Computed values

Calculations on Ba3Au2Sb2 in C2/m with r2SCAN+rVV10 yield an ε2 at 0.5 eV excluding the intraband (Drude) term of 16, an ε2 at 0.75 eV excluding the intraband (Drude) term of 7.4, an ε2 at 1 eV excluding the intraband (Drude) term of 10, an ε2 at 1.25 eV excluding the intraband (Drude) term of 9.7, an ε2 at 1.5 eV excluding the intraband (Drude) term of 9.2 and an ε2 at 2 eV excluding the intraband (Drude) term of 8.0.
With r2SCAN, we obtain for Sr2RuSbO6 in P2_1/c a K0 of 167 GPa.
With r2SCAN+rVV10, we obtain for ordered Tl2Te0.5S0.5 in C2/c an energy above hull (E_hull) of 32 meV atom⁻¹, a cohesion energy of 2.85 eV atom⁻¹, a mass density of 8.70 g cm⁻³ and a formation energy with SOC of -0.281 eV atom⁻¹.
Calculations on amorphous In10Si13As6S71 with r2SCAN+rVV10 (remark: a learned potential made the glass; this method failed its lab check; its conductivities tend to be low) yield a kAF (T = 300 K) of 0.177 W/mK and a thermal diffusivity at 300 K of 0.131 mm²/s.
Calculations on BeSeO3·H2O in P2_12_12_1 (absolute temperature 300 K) with r2SCAN yield a constant-volume heat capacity of 2.28 MJ/(m³ K).
Calculations on RbEuAsS3 in P2_1/c with r2SCAN+rVV10 yield an elastic constant C46 of -0.7 GPa.
With r2SCAN, we obtain for Ca2NiIr3Ge4 in P-4m2 a partial DOS of Ca 3d states at EF per eV and Ca atom of 0.40, a partial DOS of Ni 3d states at EF per eV and Ni atom of 0.60, a partial DOS of Ir 5d states at EF per eV and Ir atom of 0.60, a partial DOS of Ge 4s states at EF per eV and Ge atom of 0.050 and a partial DOS of Ge 4p states at EF per eV and Ge atom of 0.42.
Calculations on RbCeIn2Cl6 in R3 with r2SCAN+U yield a ΔEf of -1.89 eV atom⁻¹.
With r2SCAN+rVV10, we obtain for C4H9N9O5 in P-1 an energy above hull (E_hull) of 368 meV atom⁻¹, a cohesion energy of 4.30 eV atom⁻¹ and a mass density of 1.86 g cm⁻³.
With r2SCAN, we obtain for Li4Ca5Pt4 in I4/m a reflectance at a wavelength of 450 nm of 40 %, a reflectance at a wavelength of 550 nm of 48 %, a reflectance at a wavelength of 633 nm of 55 % and a reflectance at a wavelength of 650 nm of 56 %.
Calculations on Ta3B2P in P6_3/mmc with r2SCAN yield an unscreened free-carrier plasma energy ħω_p of 2.76 eV, a minimum unscreened plasma energy over polarizations of 2.29 eV, an energy of the lowest-lying plasmon of 22.75 eV, a fraction of incident sunlight absorbed by an opaque specimen of 47 %, a daylight transmission at 10 nm thickness of 24 % and a bandwidth of hyperbolic dispersion of 0.00 eV.
With r2SCAN, we obtain for the (100) surface of ordered CdS0.5Te0.5 in Pmn2_1 (d_slab = 10.9 Å) a CBM depth below vacuum of 3.98 eV.
With r2SCAN, we obtain for ErFe5Al7 in Imm2 (remark: 4f moments left out) a magnetization M of 0.80 μB per atom. When ErFe5Al7 (alloy, I4/mmm) is measured, the saturation moment per atom is 0.1 μB (2 K, magnetization).
With r2SCAN, we obtain for LuBiO4 in C2/c a dominant Raman mode frequency of 636 1/cm, an area percentage of the strongest Raman peak of 50, a Raman scattering efficiency S of the strongest mode of 8300 ×10⁻⁹ per cm per sr, a total Raman efficiency S_tot of 17000 ×10⁻⁹ per cm per sr and an orientationally averaged clamped-ion permittivity of 5.92.
With r2SCAN with HSE06 band edges, we obtain for a Li-for-Mg substitution in ordered Mg0.5Zn0.5S in P-4m2 (under the most favorable growth conditions for the defect) a defect formation energy at mid-gap of 0.07 eV.
With r2SCAN, we obtain for LiAgCuCl4 in Imma an electron effective mass mn* (density of states) of 1.2 m0, a NC (300 K) of 3.1e+19 cm^-3, a separation between the lowest conduction band and the next one of the same spin of 0.09 eV, a valence-band hole effective mass of 3.1 m0, an effective hole mass for density of states calculations of 6.3 m0 and a valence-band effective DOS at 300 K of 4e+20 cm^-3.
With PET-OMat-S (machine-learned potential), we obtain for Rb2PtSe2 in Immm ((100) biaxial strain, ε = +3.6%) a cell volume per atom of 32.6 A^3/atom.
Calculations on rubidium hydrogen selenate in P1 with r2SCAN yield a mean Bader charge on rubidium atoms of 0.91 e, a mean Bader charge on hydrogen atoms of 0.66 e, a mean Bader charge on selenium atoms of 2.93 e and a mean Bader charge on oxygen atoms of -1.13 e.
Calculations on Pd3ZnB in Cmmm with r2SCAN yield a volume-normalised absorption cross-section of a small spherical particle in water over 400–700 nm of 18 μm²/μm³ and a volume-normalised absorption cross-section of a small spherical particle in water over 700–1350 nm of 6.7 μm²/μm³.
Calculations on BaLa2Se3 in P-3m1 with HSE06 yield a K0 of 59 GPa.
Calculations on BaSrCuGe in R3m with r2SCAN+SOC yield a ΔEf of -0.41 eV atom⁻¹.
Calculations on Ni3V2Se8 in Pbam with r2SCAN yield a hole effective mass along [100] of 1.4 m0, a m*h,b of 1.8 m0 and a hole effective mass along the c axis of 2.6 m0.
Calculations on CrHf3Se8 in R-3m (absolute temperature 600 K) with r2SCAN+rVV10 yield a median group velocity vg of the heat carriers in the direction of maximum thermal conductivity of 1.9 km s⁻¹ and a τ_median of heat carriers along the axis of largest κ of 14 ps.
Calculations on Nb3O7F in Pnma with r2SCAN yield an average Bader volume of Nb of 9.4 Å³, an average Bader volume of O of 15.6 Å³ and an average Bader volume of F of 16.4 Å³.
With r2SCAN+rVV10 shifted to the HSE06 gap, we obtain for Fr2NaLuCl6 in Fm-3m an absorption threshold for vertical transitions at α = 10 μm⁻¹ of 6.95 eV, a direct-transition absorption coefficient α(589 nm) of 0.00 per μm and a theoretical maximum power conversion efficiency of a 0.5 μm thick solar cell from direct absorption of 0.0 %.
With r2SCAN+rVV10 shifted to the HSE06 gap, we obtain for KNF5 in C2/m a RI (long-wavelength limit) of 1.44, a high-frequency dielectric constant of 2.07, a refractive index at a wavelength of 589 nm of 1.46, a long-wavelength Δn of 0.268, a 589 nm birefringence of 0.304 and an Abbe's number of 32.
Calculations on Pr6Fe13Sn in I4/mcm with r2SCAN yield a NN Fe–Fe separation of 2.43 Å, a nearest-neighbour Pr–Fe distance of 3.09 Å and a nearest-neighbour Pr–Sn distance of 3.40 Å.
Calculations on LiCu2F6 in P42/mnm with r2SCAN yield an energy above hull (E_hull) of 0.0 meV atom⁻¹, a cohesion energy of 3.73 eV atom⁻¹ and a mass density of 4.35 g cm⁻³.
With r2SCAN+rVV10, we obtain for K6EuI8 in Fm-3m a per-atom electron population of the occupied K(3p) states of 6.0, a centre of gravity of the occupied K 3p states with respect to the top of the valence band of -15.22 eV, a per-atom electron population of the occupied Eu(5d) states of 1.3, a per-atom electron population of the occupied Eu(4f) states of 7.0, a centre of gravity of the occupied Eu 4f states with respect to the top of the valence band of -0.02 eV and a per-atom electron population of the occupied I(5p) states of 5.6.
Calculations on CoFeF5 in Immm with r2SCAN+U yield a highest spin moment in any atom-centred sphere of 4.02 μ_B.
With r2SCAN, we obtain for Ta12O29 in C2/m an elastic constant C44 of 49.4 GPa, an elastic constant C55 of 51.7 GPa, an elastic constant C66 of 43.3 GPa, an elastic constant C15 of 0.6 GPa, an elastic constant C25 of -1.5 GPa and an elastic constant C35 of 6.0 GPa.
With HSE06, we obtain for Ti3Mo2 in R-3m (biaxially strained by +2% in the (0001) plane, cell otherwise fixed) a density of states within about 0.2 eV of the Fermi energy of 0.715 states/eV per atom, a strain energy of 16.91 meV atom⁻¹ and an average of the two in-plane principal stresses (tension taken as positive) of 7.845 GPa.